PBEsol, harmonic run on orthorhombic TaCO₄ (Cmmm) finished: ω_upper/ω_lower for the first phonon band gap (PBEsol, 1 if none) = 1.06, ZPE (PBEsol) = 94.4 meV per atom, vibrational contribution to the entropy at T = 298 K from DFT-PBEsol = 109.2 J/(mol K)
PBEsol with the coupling to phonons run on γ-molybdenum monocarbide (P-6m2) finished: Sommerfeld coefficient = 1.13 mJ/(mol K²) [observed: MoC (phase not stated): Sommerfeld coefficient 4.4 mJ/(mol K²) (nearly stoichiometric, composition closest to 1:1)]
PBE run on cubic boron nitride (BN), P = 20 GPa finished: direction-averaged CLTE at 300 K = 1.321 ×10⁻⁶ K⁻¹, average Grüneisen parameter at 300 K = 0.789, Cp(300 K) = 15.224 J/(mol K), entropy S at T = 298.15 K = 6.210 J/(mol K) [observed: BN (cubic (β), F-43m) at ambient pressure: heat capacity 16.6 J/(mol K); BN (phase not stated) at ambient pressure: standard entropy 14.81 J/(mol K) (298.15 K); BN (zincblende, F-43m) at ambient pressure: linear thermal expansion coefficient 4.8 10⁻⁶/K (294 to 773 K)]
PBE run on cubic sodium hydride (NaH) (Fm-3m) (remark: doubtful) finished: direction-averaged CLTE at 300 K = 37.08 ×10⁻⁶ K⁻¹, average Grüneisen parameter at 300 K = 1.277, Cp(300 K) = 36.06 J/(mol K), entropy S at T = 298.15 K = 38.96 J/(mol K) [observed: linear thermal expansion coefficient 64 10⁻⁶/K (295 K, quoted from Handbook of Physical Quantities), heat capacity 36.39 J/(mol K) (298 K), standard entropy 40 J/(mol K) (cubic, 298 K)]
r2SCAN, quasi-harmonic to first order, at constant pressure, with the electrons' part, if any run on tetragonal Rb₄OBr₂ (I4/mmm) finished: Cp(300 K) from r2SCAN = 181.3 J/(mol K)
LDA run on cubic aluminum (Al) (Fm-3m), P = 12 GPa finished: direction-averaged CLTE at 300 K = 11.29 ×10⁻⁶ K⁻¹, average Grüneisen parameter at 300 K = 1.778, Cp(300 K) = 22.34 J/(mol K), entropy S at T = 298.15 K = 22.12 J/(mol K) [observed: Al (Fm-3m) at ambient pressure: Grüneisen parameter 2.17 (293 K, from expansion), heat capacity 24.3 J/(mol K) (300 K), standard entropy 28.33 J/(mol K) (298.15 K); Al (fcc, Fm-3m) at ambient pressure: linear thermal expansion coefficient 24 10⁻⁶/K]
PET-MAD, harmonic (on a structure that the potential relaxed and DFT didn't) run on PdTiF8 (C2) finished: upper-to-lower edge frequency ratio of the lowest phonon band gap (machine-learning potential, 1 if no gap) = 1.02, MLIP zero-point energy E_ZPE = 59.4 meV per atom, MLIP vibrational entropy S_vib at 298 K = 229 J/(mol K), MLIP harmonic CV(298 K) = 199 J/(mol K)
PET-OMAD-S (machine-learned potential) run on Ti3Pt (Pm-3n) finished: lowest q = 0 optical phonon frequency ν_opt (minus sign if imaginary) = 121.8 cm⁻¹, direction-averaged CLTE at 300 K = 9.268 ×10⁻⁶ K⁻¹, average Grüneisen parameter at 300 K = 1.677, Cp(300 K) = 94.48 J/(mol K), entropy S at T = 298.15 K = 122.56 J/(mol K)
PBEsol+DMFT at 600 K with a fixed double counting run on tetragonal ZnNi₅P (P4/mmm), double counting: fixed, kelvin: 600 finished: magnetic-ion character at the poorer band edge in DMFT, set to 0 if gapless or if a wide band determines the gap = 0.0 %, electronic heat capacity coefficient by DMFT = 14.0 mJ/(mol K²)
PBEsol, harmonic, at constant volume run on tetragonal lanthanum aluminum germanide (LaAlGe) (I4₁md), element: Ge finished: vibrational heat capacity at 298 K from PBEsol harmonic phonon calculations = 69.6 J/(mol K)
r2SCAN+rVV10, harmonic run on hexagonal AlBaGe (P6₃/mmc) finished: high-to-low edge ratio of the lowest-lying vibrational band gap at the r2SCAN level (1 if no gap opens) = 1.57, zero-point vibrational energy (ZPVE) from the r2SCAN meta-GGA = 28.1 meV per atom, phonon entropy at 298 K calculated with r2SCAN = 115.5 J/(mol K)
PBEsol run on CaSeO4 (I41/a) finished: lowest q = 0 optical phonon frequency ν_opt (minus sign if imaginary) = 141.6 cm⁻¹, direction-averaged CLTE at 300 K = 14.19 ×10⁻⁶ K⁻¹, average Grüneisen parameter at 300 K = 1.436, Cp(300 K) = 113.58 J/(mol K), entropy S at T = 298.15 K = 114.84 J/(mol K)
PET-OMAD-S (machine-learned potential) run on tetragonal TiTaC₂ (P4/mmm) finished: lowest q = 0 optical phonon frequency ν_opt (minus sign if imaginary) = 227.9 cm⁻¹, direction-averaged CLTE at 300 K = 6.995 ×10⁻⁶ K⁻¹, linear thermal expansivity normal to the c-axis at 300 K = 7.223 ×10⁻⁶ K⁻¹, αc at 300 K = 6.538 ×10⁻⁶ K⁻¹, average Grüneisen parameter at 300 K = 2.005, Cp(300 K) = 72.12 J/(mol K)
PBEsol run on TlBiSe2 (C2/m) finished: direction-averaged CLTE at 300 K = 19.48 ×10⁻⁶ K⁻¹, average Grüneisen parameter at 300 K = 1.759, Cp(300 K) = 101.16 J/(mol K), entropy S at T = 298.15 K = 203.44 J/(mol K)
a learned potential, quasi-harmonic to first order, at constant pressure, on a structure that the potential relaxed and DFT didn't run on tetragonal Ni₂TbP₂ (I4/mmm) finished: constant-pressure heat capacity at 300 K from a machine-learning potential = 115.0 J/(mol K)
PBEsol run on tetragonal tantalum phosphide (TaP) (I4₁md) finished: lowest q = 0 optical phonon frequency ν_opt (minus sign if imaginary) = 143.6 cm⁻¹, direction-averaged CLTE at 300 K = 5.037 ×10⁻⁶ K⁻¹, average Grüneisen parameter at 300 K = 1.423, Cp(300 K) = 43.30 J/(mol K), entropy S at T = 298.15 K = 48.06 J/(mol K)
PBEsol run on cubic ordered ZnSe₀.₇₅S₀.₂₅ (P-43m) finished: direction-averaged CLTE at 300 K = 7.029 ×10⁻⁶ K⁻¹, average Grüneisen parameter at 300 K = 0.802, Cp(300 K) = 47.00 J/(mol K), entropy S at T = 298.15 K = 68.94 J/(mol K)
PBEsol, harmonic run on rhombohedral Pd₃Cs₂Se₅ (R-3m), element: Cs finished: ω_upper/ω_lower for the first phonon band gap (PBEsol, 1 if none) = 1.07, ZPE (PBEsol) = 22.9 meV per atom, vibrational contribution to the entropy at T = 298 K from DFT-PBEsol = 448 J/(mol K), PBEsol cesium phonon band center = 39 cm⁻¹, average force constant of the Cs atoms from DFT-PBEsol = 13 N/m, single-axis r.m.s. vibration amplitude of cesium at 0 K calculated with the PBEsol functional = 0.0585 Å
r2SCAN, harmonic run on orthorhombic Cs₂PoSeS (Imm2) finished: high-to-low edge ratio of the lowest-lying vibrational band gap at the r2SCAN level (1 if no gap opens) = 1.14, zero-point vibrational energy (ZPVE) from the r2SCAN meta-GGA = 16.6 meV per atom, phonon entropy at 298 K calculated with r2SCAN = 253.5 J/(mol K)
PET-OMAD-S (machine-learned potential) run on tetragonal AlBAs₂ (P-4m2) finished: direction-averaged CLTE at 300 K = 4.169 ×10⁻⁶ K⁻¹, average Grüneisen parameter at 300 K = 0.599, Cp(300 K) = 82.28 J/(mol K), entropy S at T = 298.15 K = 92.28 J/(mol K)
r2SCAN+rVV10, harmonic run on Rb3BaSbTe (P-6m2), element: Ba finished: high-to-low edge ratio of the lowest-lying vibrational band gap at the r2SCAN level (1 if no gap opens) = 1, zero-point vibrational energy (ZPVE) from the r2SCAN meta-GGA = 13.0 meV per atom, phonon entropy at 298 K calculated with r2SCAN = 325.8 J/(mol K), Ba phonon band center from r2SCAN = 69 cm⁻¹, average force constant of the Ba atoms from the r2SCAN meta-GGA = 48 N/m, single-axis r.m.s. atomic displacement √⟨u²⟩ of Ba at T = 0 K (r2SCAN meta-GGA) = 0.0499 Å
PBEsol+DMFT at 600 K run on cubic TcKO₃ (Pm-3m), double counting: following, kelvin: 600 finished: magnetic-ion character at the poorer band edge in DMFT, set to 0 if gapless or if a wide band determines the gap = 0.0 %, electronic heat capacity coefficient by DMFT = 6.5 mJ/(mol K²)
PET-OMAD-S (machine-learned potential) run on Al4SbAs3 (P-43m) finished: direction-averaged CLTE at 300 K = 3.487 ×10⁻⁶ K⁻¹, average Grüneisen parameter at 300 K = 0.426, Cp(300 K) = 178.96 J/(mol K), entropy S at T = 298.15 K = 235.44 J/(mol K)
a learned potential, quasi-harmonic to first order, at constant pressure, on a structure that the potential relaxed and DFT didn't run on monoclinic W₃Sc₂Si₄ (P2₁/c) finished: constant-pressure heat capacity at 300 K from a machine-learning potential = 196.2 J/(mol K)